First-principles data

Compound & Space group & System & Method & Remark & Static dielectric constant κ & measured \\
\hline
rutile HfO2 & - & - & PBEsol & - & 26.1 & HfO2 (phase not stated): static permittivity 25 (bulk value) \\
TlAsTe2 & R-3m & - & r2SCAN+rVV10 & - & 435.9 & - \\
NaLiZnTe2 & No. 156 & - & r2SCAN+rVV10 & - & 10.9 & - \\
MgZnO2 & No. 51 & - & PBE+D3(BJ) & - & 11.8 & - \\
antifluorite K2O & - & - & PBEsol & - & 8.7 & static permittivity 16 (at 450 MHz) \\
Ag2GeS3 & Cmc21 & - & r2SCAN+rVV10 & - & 10.2 & - \\
beta-PbO & Pbcm & - & r2SCAN+rVV10 & - & 75.1 & static permittivity 25.9 (β-PbO massicot, orthorhombic) \\
zinc-blende GaN & F-43m & +3% uniaxial strain along [111], other dimensions held & PBE & doubtful & 11.8 & unstrained GaN (zincblende, F-43m): static permittivity 9.4 (300 K) \\
Ba2TiSnO6 & No. 225 & -0.8% isotropic strain within the (001) plane & PBEsol & - & 30.0 & - \\
CaNH & No. 62 & - & r2SCAN & - & 26.0 & - \\
RbScS2 & No. 166 & - & r2SCAN & - & 13.1 & - \\
NaMo2P4H & P21/m & - & r2SCAN+rVV10 & - & 20.3 & - \\
BaSrTi2O6 & Amm2 & on the lattice of BaCaTi2O6 & PBE & - & 102.9 & unstrained Ba0.5Sr0.5TiO3 (alloy, Pm-3m): static permittivity 1164 (dielectric measurement at 1 kHz) \\
ZnCdIn4O8 & F-43m & - & PBEsol & doubtful & 11.4 & - \\
LiSbTi2O6 & No. 146 & - & PBE & - & 88.0 & - \\
PbI2 & No. 12 & - & r2SCAN+rVV10 & - & 26.9 & PbI2 (hexagonal, P-3m1): static permittivity 21 \\